Computed values

Formula  Space group  System  Method  Remark  Result  observed
strontium orthostannate (Sr2SnO4)  No. 14  uniaxial strain ε = +1.6% along [010]  PBEsol  -  strain-induced change in total energy 1.426 meV per atom; applied uniaxial stress (σ > 0 for tension) 1.884 GPa  -
zirconium(IV) chloride (ZrCl4)  No. 13  -  r²SCANh  -  volume 29.6 Å³ per atom  volume 27.82 Å³/atom (diffraction)
CsAs2Se3  No. 62  substitutional bromine on the selenium site (BrSe), Wyckoff 4c, x = 0.09, y = 0.25, z = 0.59  r²SCAN+rVV10 with HSE06 band edges  -  emission bandwidth at 300 K for hole capture by a center of charge 0 0.35 eV  -
YZrCu4Si4  No. 123  -  r2SCAN  -  mean atoms-in-molecules (AIM) charge on Y 1.65 e; mean atoms-in-molecules (AIM) charge on Zr 1.62 e; mean atoms-in-molecules (AIM) charge on Cu -0.32 e; mean atoms-in-molecules (AIM) charge on Si -0.50 e  -
Cd3SeS2  No. 43  -  r²SCAN+rVV10  -  E_above_hull 5 meV per atom; atomisation energy per atom 2.90 eV/atom; mass per unit volume 5.09 g/cm^3  -
ordered In0.75Al0.25N  No. 8  electrons in the conduction band  r²SCAN + SOC  The undoped crystal's own electrons and holes change the coefficient by 10 μV/K or more up to 10¹⁸ per cm³ at 900 K, and the second set's often at heavier doping and lower temperature too. Those values hang on the gap, and on giving electrons and holes the same relaxation time. r2SCAN usually makes a gap too narrow. HSE06 gives these bands a gap of 1.42 eV  max. power factor/τ (T = 300 K) 1.3 ×10¹⁰ W/(m K² s); max. power factor/τ (T = 600 K) 3.5 ×10¹⁰ W/(m K² s); max. power factor/τ (T = 900 K) 6.4 ×10¹⁰ W/(m K² s)  -
Ba5Mg2(021)  No. 72  top layer Ba, then Ba and BaMg2  r2SCAN  -  electron work function 2.42 eV  -
LiCaRuGa3  No. 160  -0.75% biaxial strain parallel to (0001)  PBEsol  -  calculated electronic band gap 0.00 eV  -